Simulation summary

| crystal | symmetry | case | functional | remark | result | lab value |
|---|---|---|---|---|---|---|
| Cu2GaSbS4 | Pmn21 | - | r2SCAN | - | energy above hull (E_hull) 113 meV atom⁻¹; cohesive energy E_c 3.53 eV per atom; mass per unit volume 4.47 g/cc; formation energy with SOC -0.402 eV per atom | - |
| CaPd2Al | Pmmn | - | PBEsol | - | room-temperature resistivity 9.7 micro-ohm cm | - |
| TaIrSi | Pnma | (001)-oriented surface, Ta-terminated, with Si beneath | r2SCAN | - | electron work function 4.52 eV | - |
| CsSb(PO4)2 | P-3 | (10-11) surface, ending in half a plane of Cs over O, from the bulk band edges | r2SCAN | - | surface ionisation energy 7.71 eV | - |
| cubic Y2O3 | Ia-3 | - | r2SCAN | - | energy offset between the first and second valence bands 0.00 eV | - |
| NdZnAsO | P4/nmm | - | HSE06 | - | mass per unit volume 6.72 g/cc; energy relative to the most stable decomposition products -78 meV atom⁻¹ | - |
| C8H8O2 | P21/c | V_{C}, site 4e at 0.16 0.02 0.38 | r²SCAN+rVV10 with HSE06 band edges | - | unpaired-electron count n_unp at a net charge of +1 1; unpaired-electron count n_unp at a net charge of 0 0.00 | - |
| Sc5As2Se | Pnma | (010)-oriented surface, As-terminated, with Sc beneath | r2SCAN | - | mean tensile surface stress (τ_11 + τ_22)/2 1.3 N/m | - |
| HfAgZn2 | Fm-3m | - | PBEsol | - | single-crystal elastic constant C44 64.08 GPa; Poisson's ratio ν_H in the Hill approximation 0.349; polycrystalline longitudinal sound velocity 4.054 km/s; speed of sound (shear waves, polycrystal) 1.952 km/s; elastic-constant Debye temperature T_D 259.4 K | - |
| NbP2NCl12 | C2/c | - | HSE06 | - | theoretical energy band gap 3.58 eV | - |
| cesium bismuth bromide perovskite | - | - | revPBE | - | unit-cell edge length a 8.521 angstrom; unit-cell edge length c 10.473 angstrom | a = 7.967, c = 9.842 Å (layered vacancy-ordered perovskite, 300 K, powder XRD) |
| HgZnTe2 | P-4m2 | - | HSE06 | - | theoretical smallest direct band-gap energy E_g,dir 0.97 eV; theoretical band-gap energy (incl. SOC) 0.67 eV; theoretical smallest direct gap including spin–orbit coupling (SOC) 0.67 eV | - |
| KHg2Br5 | P21/m | - | r²SCAN+rVV10 | - | energy above hull (E_hull) 29 meV atom⁻¹; cohesive energy E_c 2.11 eV per atom; mass per unit volume 5.31 g/cc; formation energy with SOC -0.882 eV per atom | - |
| Ge3P4 | P-43m | - | AMSET without the carriers' screening of phonons (r²SCAN's bands fitted to HSE06's, with spin-orbit coupling) | - | μ_n at 600 K from AMSET 335 cm2/V·s; n-type PF_max at 600 K calculated with AMSET 48.3 μW/(cm K²); Seebeck coefficient calculated with AMSET at 600 K and an electron concentration of 10¹⁹ cm⁻³ -319 μV/K; maximum n-type thermoelectric figure of merit at 600 K for an assumed κ_L 1.44; AMSET electron mobility along the second-best axis at 600 K 335 cm2/V·s; electron POP scattering rate at 600 K (undoped crystal) 13.9 per ps | - |
| Bi3Ga5O12 | Ia-3d | - | r2SCAN | - | C11 262 GPa; C12 113 GPa; C44 69.9 GPa | - |
| Fm-3m NbC(100) on Fm-3m PbS(100) | - | - | r²SCAN+rVV10 | this method failed a lab check: work of separation | ideal work of separation 0.72 J m⁻² | - |
| Ni5Zn2Si | Cmmm | (100) surface, no spin | r2SCAN | - | surface formation energy 1.91 J m⁻² | - |
| Sn2Pt2S7Te | Cm | - | PET-MAD-S 1.6 (machine-learned potential) | - | lowest zone-center optical phonon frequency (negative if imaginary) 70.42 cm^-1 | - |
| Rb2LuCuCl6 | Fm-3m | - | r²SCAN+rVV10 shifted to the HSE06 gap | - | absorption threshold for vertical transitions at α = 10 μm⁻¹ 5.04 eV; direct-transition absorption coefficient α(589 nm) 0.00 per μm; η_max of an ideal 0.5 μm thick solar cell (direct transitions only) 0.0 % | - |
| MgSc2TiO | P4/mmm | - | r2SCAN | - | electronic density of states near the Fermi level (within about 0.2 eV) 0.709 states/eV per atom | - |
| AcAg2 | P6/mmm | - | r2SCAN | - | ΔE_f -0.32 eV per atom | - |
| B1 barium selenide | - | - | r2SCAN | - | total (electronic + ionic) dielectric constant 12.3 | static permittivity = 10.7 |
| BaMg2IrZn | P4/mmm | - | r2SCAN | - | electric field gradient (EFG) V_zz at barium nuclei 0.76 ×10²¹ V/m²; Ba quadrupolar asymmetry parameter η_Q 0.00; magnitude of e²qQ/h at the Ba site 4.34 MHz; highest Ba NQR frequency 2.17 MHz; electric field gradient (EFG) V_zz at magnesium nuclei -4.37 ×10²¹ V/m²; Mg quadrupolar asymmetry parameter η_Q 0.13 | - |
| CsGaSe3 | P21/c | F_{Se}, site 4e at 0.5 0.67 0.69 | HSE06 | - | charge-state transition level (+1/-1) referenced to the VBM 1.31 eV; charge-state transition level (+1/-1) under the CBM 1.42 eV | - |
| sulvanite copper niobium selenide | - | at 600 K | r2SCAN | - | frequency at 50% cumulative lattice thermal conductivity for 100 nm grains 44 cm^-1; frequency at 90% cumulative lattice thermal conductivity for 100 nm grains 78 cm^-1 | - |
| Ag2MnSnS4 | I-42m | - | r2SCAN | - | Néel transition temperature 16 K; T_ord (mean field) 34 K; T_CW -51 K | - |
| V3OF7 | C2221 | - | r²SCAN+U | - | shear modulus μ 40.5 GPa; Young's modulus 106 GPa; Poisson ratio 0.31; mass per unit volume 3.45 g/cc; inverse volume compressibility 86.3 GPa; universal anisotropy index A^U 2.2 | - |
| LiFeO2 | P41212 | - | r²SCAN+U | - | largest atomic magnetic moment 3.71 μ_B; magnetic polarization J 0.00 T; ferromagnetic stabilization energy relative to the lowest competing magnetic order -261.8 meV per magnetic atom | LiFeO2 (tetragonal, I41/amd): ordered moment = 4.5 μB (for Fe, 77 K) |
| Cd3Hg4STe6 | R3m | - | Stillinger-Weber (force field) | - | bulk modulus 45 GPa | - |
| Pm-3m TiRe(100) on I-42d CdSiAs2(101) | - | - | r²SCAN+rVV10 | this method failed a lab check: work of separation | ideal work of separation 3.09 J m⁻² | - |
| PbCdI4 | Pnma | ion: Mn2+ | a hybrid's calculation of manganese's light (HSE06 ΔSCF on r²SCAN+U's structure, scaled to measurement) | - | emission energy E_em of Mn²⁺ 2.1 eV | - |
| BaMnWO6 | P312 | - | r2SCAN | - | average volume per atom 14.5 Å3/atom | - |